First-principles data

NbWGe4 (space group P4/mmm) by MACE-MPA-0 (machine-learned potential) → lowest optical phonon at the zone centre (negative if imaginary) 100.5 cm⁻¹
TiMoC (space group R3m) by MACE-MPA-0 (machine-learned potential) → lowest optical phonon at the zone centre (negative if imaginary) 152.9 cm⁻¹
TaNbSi (space group P3m1) by PET-OMAD-S (machine-learned potential) → lowest optical phonon at the zone centre (negative if imaginary) 152.6 cm⁻¹
ZnO (space group F-43m), (001)-plane biaxial strain: -1.2% by PBE+D3 → lowest optical phonon at the zone centre (negative if imaginary) 415.4 cm⁻¹
PtNiGeSi (space group Pm) by MACE-MPA-0 (machine-learned potential) → lowest optical phonon at the zone centre (negative if imaginary) 68.38 cm⁻¹
hcp Lu by DFT (r2SCAN) → lowest optical phonon at the zone centre (negative if imaginary) 65.94 cm⁻¹, resistivity from phonons at 300 K (in the basal plane) 74.12 μΩ cm, resistivity from phonons at 300 K (along c) 32.23 μΩ cm, electron-phonon coupling constant λ 0.667, electrons' mean free path at 300 K 2.232 nm; vs lab value: resistivity 76.6 μΩ cm (in the basal plane, 295 K, handbook value), resistivity 34.7 μΩ cm (along c, 295 K, handbook value), electron–phonon coupling constant 0.31
Re3Ga (space group Pm-3n) by PET-OMAD-S (machine-learned potential) → lowest optical phonon at the zone centre (negative if imaginary) 62.35 cm⁻¹
rock-salt TiN (space group Fm-3m), -1.2% uniaxial strain along [110] by DFT-PBEsol → lowest optical phonon at the zone centre (negative if imaginary) 530.5 cm⁻¹, electron-phonon coupling constant λ 0.664, electrons' mean free path at 300 K 4.455 nm
Pd2AuAgSn (space group P3m1) by PET-MAD-S 1.6 (machine-learned potential) → lowest optical phonon at the zone centre (negative if imaginary) 65.66 cm⁻¹
PtRu2 (space group I4/mmm) by MACE-MPA-0 (machine-learned potential) → lowest optical phonon at the zone centre (negative if imaginary) 102.6 cm⁻¹
TiWIrAl (space group F-43m) by PET-MAD-S 1.6 (machine-learned potential) → lowest optical phonon at the zone centre (negative if imaginary) 130.8 cm⁻¹
ZnSiN2 (space group R3m) by DFT-PBE → lowest optical phonon at the zone centre (negative if imaginary) 182.0 cm⁻¹
CdPd (space group P-6m2) by PET-OMat-S (machine-learned potential) → lowest optical phonon at the zone centre (negative if imaginary) 96.56 cm⁻¹
AlB2-type NbB2 (space group P6/mmm), uniaxial strain ∥ [11-20]: +2%, transverse dimensions constant by PET-MAD-S 1.6 (machine-learned potential) → lowest optical phonon at the zone centre (negative if imaginary) 374.9 cm⁻¹
gamma-TiAl by DFT (r2SCAN) → lowest optical phonon at the zone centre (negative if imaginary) 278.9 cm⁻¹, resistivity from phonons at 300 K (in the basal plane) 14.52 μΩ cm, resistivity from phonons at 300 K (along c) 26.32 μΩ cm, electron-phonon coupling constant λ 0.383, electrons' mean free path at 300 K 6.118 nm; vs lab value: TiAl (phase not stated): resistivity 48.5 μΩ cm (fused sample)
FePt9 (space group P-6m2) by PET-OMat-S (machine-learned potential) → lowest optical phonon at the zone centre (negative if imaginary) 14.66 cm⁻¹
wurtzite ZnS by DFT-PBEsol → lowest optical phonon at the zone centre (negative if imaginary) 69.07 cm⁻¹, mean lattice thermal conductivity at 300 K 40.98 W/(m K), lattice thermal conductivity across the c axis at 300 K 41.05 W/(m K), lattice thermal conductivity along the c axis at 300 K 40.84 W/(m K), mean lattice thermal conductivity at 300 K with a single isotope of each element 46.69 W/(m K); vs lab value: ZnS (phase not stated): thermal conductivity 0.27 W/(cm K), or 27 W/(m K) (300 K, pulse method); ZnS (wurtzite, P63mc): thermal conductivity 27 W/(m K) (in the basal plane); ZnS (zincblende, F-43m): thermal conductivity 26.4 W/(m K) (273 K, natural mineral)
fluorite-type LaH2 (space group Fm-3m), (001)-plane biaxial strain: +2% by DFT (r2SCAN) → lowest optical phonon at the zone centre (negative if imaginary) 783.7 cm⁻¹, resistivity from phonons at 300 K (in the basal plane) 23.99 μΩ cm, resistivity from phonons at 300 K (along c) 21.35 μΩ cm, electron-phonon coupling constant λ 0.268, electrons' mean free path at 300 K 7.727 nm; vs lab value: unstrained LaH2 (Fm-3m): resistivity 30 μΩ cm (295 K)
NaLi2Bi (space group Fm-3m) by DFT-PBEsol → lowest optical phonon at the zone centre (negative if imaginary) 128.2 cm⁻¹, mean lattice thermal conductivity at 300 K 2.030 W/(m K), mean lattice thermal conductivity at 300 K with a single isotope of each element 2.057 W/(m K)
RbSe2 (space group I4/mmm) by MACE-MPA-0 (machine-learned potential) → lowest optical phonon at the zone centre (negative if imaginary) -32.77 cm⁻¹
ordered Ga0.5Al0.5P (space group R3m) by DFT-PBEsol → lowest optical phonon at the zone centre (negative if imaginary) 89.62 cm⁻¹
antifluorite Mg2Sn (space group Fm-3m), -1% biaxial strain in the (001) plane by PET-OMat-S (machine-learned potential) → lowest optical phonon at the zone centre (negative if imaginary) 178.1 cm⁻¹
TiMoRu3Ir3 (space group P4mm) by MACE-MPA-0 (machine-learned potential) → lowest optical phonon at the zone centre (negative if imaginary) 99.75 cm⁻¹
Ruddlesden-Popper Sr2TiO4 (space group I4/mmm), ε_[001] = -1.5%, uniaxial by DFT-PBEsol → lowest optical phonon at the zone centre (negative if imaginary) 113.0 cm⁻¹, mean lattice thermal conductivity at 300 K 5.317 W/(m K), lattice thermal conductivity across the c axis at 300 K 5.563 W/(m K), lattice thermal conductivity along the c axis at 300 K 4.826 W/(m K), mean lattice thermal conductivity at 300 K with a single isotope of each element 5.333 W/(m K); vs lab value: Sr2TiO4 (I4/mmm): thermal conductivity 2.9 W/(m K) (film, 200 nm, along c, 295 K, time-domain thermoreflectance)